[HSE06, on r²SCAN+rVV10's cells] hexagonal KNbO2 (P63/mmc): HSE06 E_g(ε_∥ = +1%) − E_g(ε_∥ = 0) = -236 meV
[TPSS] Zn5S4Se (R3m): calculated direct band gap = 1.780 eV
[r2SCAN meta-GGA] monoclinic LiAcIrO5 (C2/c): magnetization M = 0.00 μB per atom
[PBEsol+D3] Cs2CdO2 (I4/mmm): lowest ω_opt(Γ) (< 0 if imaginary) = 47.55 cm⁻¹
[r²SCAN+rVV10 with HSE06 band edges] chalcopyrite lithium aluminum telluride, Ni_Li center, under the most favorable growth conditions for the defect (remark: further charges may be stable): E_form (E_F at midgap) = 0.89 eV
[r2SCAN meta-GGA] cubic GaTi7N8 (Fm-3m), neutral V_N center, N-rich conditions: formation energy E_f = 2.73 eV
[r2SCAN meta-GGA] monoclinic Ba2Hg3Sn (Cm): electronic density of states at the Fermi level N(E_F) = 0.45 per eV per atom
[r²SCAN+rVV10] tetragonal CsK2CdBr5 (I4/mcm): average volume per atom = 34.1 A^3/atom
[r2SCAN meta-GGA] rhombohedral MgMoF6 (R-3), Ta_Mo center, 1/4 substitution: net spin magnetisation per cell = 7 μ_B, maximum local spin moment = 2.030 μ_B
[r2SCAN meta-GGA] Ba8In2Ga (C2/m): ⟨V_Bader⟩(Ba) = 39.1 Å³, ⟨V_Bader⟩(In) = 65.1 Å³, ⟨V_Bader⟩(Ga) = 61.3 Å³
[r²SCAN+rVV10] tetragonal Cs2MnGaO4(OH)4 (I-4): magnetization M = 0.00 μB per atom
[GFN1-xTB (tight binding)] wurtzite indium phosphide, strained +1.5% in shear between [11-20] and [0001] (remark: without LO-TO splitting): ω_max(Γ) = 336 cm⁻¹ [experiment: unstrained InP (zincblende, F-43m): highest zone-centre phonon 308.2 cm⁻¹ (4.2 K, quoted from earlier work)]
[r2SCAN meta-GGA] hexagonal Hf3Zr3CoGa2 (P-62m): total DOS at the Fermi energy calculated with SOC = 1.02 per eV per atom
[r2SCAN meta-GGA] monoclinic Ag2Sn (C2/m): unscreened intraband plasma energy = 6.94 eV, smallest principal value of unscreened ħω_p = 6.24 eV, lowest plasmon frequency = 9.85 eV, localised surface plasmon Q factor (−ε_1/ε_2) for 633 nm light = 1.1, α_s (opaque sample) = 22 %, visible light transmittance of a 10 nm film = 23 %
[r²SCAN+D3(BJ)] CuAs2Se (P3m1), sheet, 2 layers: cleavage energy E_cl = 0.87 J/m^2
[r2SCAN meta-GGA] tetragonal PrB2C2 (P4/mbm): superconducting energy gap in the absence of 4f moments = 0.15 meV, relative variation of the superconducting energy gap with 4f local moments excluded = 43 %, London penetration length excluding 4f moments = 46 nm, ξ (no 4f moments) = 770 nm, Sommerfeld constant γ including the electron-phonon factor (1 + λ) = 3.1 mJ/(K² mol of formula units), N_↑(E_F) + N_↓(E_F) = 0.19 per eV per atom
[r2SCAN meta-GGA] cubic HfNi2Zn (Fm-3m): modulus of elasticity in shear = 52.2 GPa, elastic modulus = 142 GPa, Poisson's ratio ν = 0.36, crystallographic density D_x = 11.1 g/cc, bulk modulus = 170 GPa, A^U = 1.1
[r²SCAN+U and HSE06] monoclinic Gd5V2O12 (C2): maximum TSM electromechanical coupling k² = 1.2 %, largest thin-film piezoelectric coefficient e_31,f = 0.48 C m⁻², maximum thin-film energy harvesting figure of merit = 1.5 GPa
[r²SCAN+rVV10] P63/mmc BN(0001) on Fm-3m Cu(111) (remark: an idealized interface; this method failed its lab check): static (relaxed-ion) inverse interfacial capacitance = -1.9 m²/F, added EOT (electronic + ionic response) = -0.7 Å
[r2SCAN meta-GGA] orthorhombic Sr3AgHClF3 (Imm2): crystallographic density D_x = 4.23 g/cc, decomposition energy (negative if stable) = 123 meV/atom, cohesive energy of the solid = 4.27 eV/atom
[r²SCAN+rVV10] hexagonal CaIn2P2 (10-10) grown on cubic BaSnO3 (110): separation work = 1.05 J/m^2, smallest cross-interface atomic separation = 2.13 Å, interface dipole potential = -0.919 eV
[r2SCAN meta-GGA] monoclinic lanthanum aluminate (C2/c): modulus of elasticity in shear = 59 GPa, elastic modulus = 152 GPa
[r2SCAN meta-GGA] CaY3Pt2 (Pmc21): ⟨V_Bader⟩(Ca) = 15.3 Å³, ⟨V_Bader⟩(Y) = 18.0 Å³, ⟨V_Bader⟩(Pt) = 41.7 Å³
[r²SCAN+U+rVV10] trigonal TlCaMoCl6 (P-31c): energy above hull (E_hull) = 28 meV/atom, crystallographic density D_x = 3.44 g/cc, heat of formation with spin-orbit effects included = -1.714 eV/atom